DFT results

Within DFT-r2SCAN, CsCrI3 (space group C2/c) is found to have a density of 4.57 g/cm³ and a cohesive energy of 2.69 eV/atom.

PoCl4 (space group I41/amd) was studied in r2SCAN+rVV10, where its net moment equals 0.00 μB/atom.

Within DFT-PBEsol, NbMoCSi (space group P3m1) is found to have a bulk modulus of 240 GPa.

MnGeP2 (space group I-42d) was studied in DFT-r2SCAN, where its net moment equals 0.00 μB/atom.

AuCuSn2 (space group P-6m2) (-3% axial strain along [1-100] at fixed cross-section) was studied in DFT-PBEsol, where its computed band gap equals 0.00 eV.

BaCoAl4Si2 (space group P4/mmm) was studied in DFT-r2SCAN, where its energy of formation equals -0.34 eV/atom.

Within DFT-r2SCAN, Ba2Pt10Ag2Hg5 (space group C2) is found to have a bulk modulus of 131 GPa.

CoNiH2 (space group P4/mmm) (no spin) was studied in DFT-r2SCAN, where its computed band gap equals 0.00 eV.

Within DFT-r2SCAN, ordered Na0.5Li2.5Sb (space group R3m) is found to have a static permittivity of 29.5.

Li3MnN2 (space group Ibam) was studied in DFT-r2SCAN, where its density equals 2.93 g/cm³ and its cohesive energy equals 3.43 eV/atom. When Li3MnN2 (cubic, CaF2-type superstructure) is measured, the density is 3.07 g/cm³ (X-ray diffraction).

Within DFT (LDA), L12 YPt3 (compare: elements) is found to have a volume in LDA of 16.39 Å³ per atom and a formation energy in LDA of -1.024 eV per atom. Experimentally, it has a volume of 16.93 Å³/atom (diffraction) and a formation enthalpy of -348 kJ/mol (by direct synthesis calorimetry).

Within PET-OMat-S (machine-learned potential), PbTiO3 (space group R3m) is found to have a lowest optical phonon at the zone centre (negative if imaginary) of 59.42 cm⁻¹.

Within a study of an altermagnet's splitting in HSE06 (with r2SCAN+U's k-mesh correction), ZnMn2Cl6 (space group P42/mnm) is found to have a mean altermagnetic splitting in HSE06 of 0.105 eV.

moissanite-6H (SiC) (-1.5% [0001] uniaxial strain) was studied in DFT-PBEsol, where its mean transverse strain equals 0.154 %.

YAl3 (space group I4/mmm) was studied in DFT-r2SCAN, where its density equals 3.54 g/cm³, its energy above competing phases equals 178 meV/atom, its cohesive energy equals 4.01 eV/atom and its states at Fermi level equals 0.48 per eV per atom. In the lab, YAl3 (hexagonal, high-temperature) shows a density of 3.6 g/cm³.

rock-salt KBr (space group Fm-3m) was studied in DFT-PBEsol, where its shear modulus (Hill average) equals 8.17 GPa, its Young's modulus (Hill average) equals 20.84 GPa, its elastic constant C11 equals 37.01 GPa, its elastic constant C12 equals 4.80 GPa, its elastic constant C44 equals 4.99 GPa and its highest zone-centre vibration of the computed cell equals 122.7 cm⁻¹. When it is measured, the shear modulus is 7.94 GPa (rock salt, 293 K, Hill average of single-crystal constants, resonance), the Young's modulus is 26.9 GPa (cubic, single crystal), the C11 is 34.5 GPa (NaCl type, single crystal, 298 K), the C12 is 5.8 GPa (cubic, single crystal, 298 K) and the C44 is 5.1 GPa (NaCl structure, 298 K, adiabatic).